{"formula": "TaSeS2", "sg": "P21/m", "xc": "vdW-DF3-opt2", "density [g/cm^3]": 7.08, "signed distance to the hull of all other phases (positive above) [meV per atom]": 38, "total density of states (TDOS) at E_F [per eV per atom]": 0.25}
{"formula": "InGaPSb", "sg": "R3m", "case": "+0.75% biaxial strain in the (0001) plane", "xc": "PBEsol", "calculated energy gap [eV]": 0.00}
{"formula": "1T-titanium(IV) selenide", "case": "two-dimensional crystal, 2-layer", "xc": "LDA", "energy of cleavage [J m-2]": 0.31}
{"formula": "magnesium monoxide", "xc": "PBEsol on HSE06 bands + spin-orbit coupling", "orientation-averaged electron mobility at 300 K [cm2/V·s]": 293.8, "lab value": "electron mobility 10 cm²/(V s) (rocksalt, 300 K, Hall mobility)"}
{"formula": "α-tin(II) oxide", "case": "two-dimensional crystal, 3-layer", "xc": "LDA", "energy of cleavage [J m-2]": 0.50}
{"formula": "B4C3", "sg": "#166", "xc": "PET-OMAD-S (machine-learned potential)", "cell volume per atom [A^3/atom]": 6.3}
{"formula": "MnDySi", "sg": "#62", "xc": "r2SCAN", "remark": "4f moments left out", "max. atomic moment [Bohr magnetons]": 3.62, "μ_0M_s [T]": 0.00, "absolute spin polarisation at the Fermi level [%]": 0.0, "FM stabilisation energy against the most favourable competing order [meV per magnetic atom]": -132, "lab value": "ordered moment 9.1 μB (for Dy, give or take 0.2, at 2 K, by neutron diffraction, on a powder)"}
{"formula": "Bi2CaBr2", "sg": "#166", "xc": "rev-vdW-DF2", "magnetic moment [μB/atom]": 0.00}
{"formula": "wurtzite SiGe", "sg": "P63mc", "xc": "PET-OMAD-S (machine-learned potential)", "ΔE_f [eV per atom]": 0.02}
{"formula": "potassium aurate(III)", "sg": "#64", "xc": "r²SCANh", "magnetic moment [μB/atom]": 0.00}
{"formula": "ZrHfBa3O7", "sg": "#107", "xc": "PBEsol", "calculated min. direct gap [eV]": 3.322}
{"formula": "Ag2LaF9", "sg": "#125", "xc": "r2SCAN", "density [g/cm^3]": 3.96, "signed distance to the hull of all other phases (positive above) [meV per atom]": 80}
{"formula": "PtO2", "case": "sheet, two layers, turned 180°, O over O", "xc": "PBE+D3(BJ)", "lattice parameter a [Å]": 3.139, "average nearest-neighbor distance [Å]": 2.046, "thickness between the outermost atoms [Å]": 6.753, "spacing d between monolayer centers in the bilayer [Å]": 4.853}
{"formula": "AuAgS", "sg": "#63", "xc": "r2SCAN", "ε_elec from r2SCAN": 9.33}
{"formula": "Ag3CuI4", "sg": "#215", "xc": "GFN1-xTB (tight binding)", "aggregate compressional wave velocity V_P [km s⁻¹]": 3.312, "v_t (polycrystal) [km s⁻¹]": 1.412, "Debye temperature from elastic constants [K]": 146.3}
{"formula": "MoTiN", "sg": "#119", "xc": "LDA", "DOS within ~0.2 eV of E_F [states/eV per atom]": 0.523}
{"formula": "GeO", "sg": "P4/nmm", "case": "sheet, 5 layers", "xc": "r²SCAN+rVV10", "energy of cleavage [J m-2]": 0.66}
{"formula": "caustic soda", "sg": "#62", "xc": "PBE", "ΔE_f [eV per atom]": -1.32, "lab value": "NaOH (crystalline II): formation enthalpy -101.99 kcal/mol, or -1.4742 eV/atom (298 K)"}
{"formula": "zinc-blende AlP", "sg": "F-43m", "case": "Ga substituting for Al, 1 in 16", "xc": "HSE06@PBE", "calculated widest band gap in the vicinity of the Fermi level [eV]": 2.335, "calculated E_LUMO − E_HOMO [eV]": 2.335, "lab value": "undoped AlP (zincblende, F-43m): band gap 2.45 eV (298 K, indirect)"}
{"formula": "TaSiC2", "sg": "#115", "xc": "revPBE", "DOS within ~0.2 eV of E_F [states/eV per atom]": 0.512, "Fermi-surface average of v_F [10⁵ m/s]": 4.025}
{"formula": "CuPt-ordered GaP0.5As0.5", "sg": "#160", "xc": "PBE", "cell volume per atom [A^3/atom]": 22.3}
{"formula": "Al2MgSe4", "sg": "#166", "xc": "GW (G0W0@r²SCAN)", "calculated energy gap [eV]": 2.88}
{"formula": "rutile germanium(IV) oxide", "case": "(001)-plane biaxial strain: -1.5%", "xc": "PBEsol", "lattice parameter a [Å]": 4.364, "unit-cell edge length c [Å]": 2.915, "density [g/cm^3]": 6.260, "average nearest-neighbor distance [Å]": 1.885, "d_min(O–first shell) [Å]": 1.885, "longest O bond length in the first coordination shell [Å]": 1.888, "lab value": "unstrained GeO2 (rutile, P42/mnm): a = 4.39, c = 2.86 Å, density 6.2777 g/cm³ (298 K, X-ray density)"}
{"formula": "Au4LaKO8", "sg": "#82", "case": "(001)-plane biaxial strain: -1%", "xc": "SevenNet-0 (machine-learned potential)", "cell volume per atom [A^3/atom]": 14.8}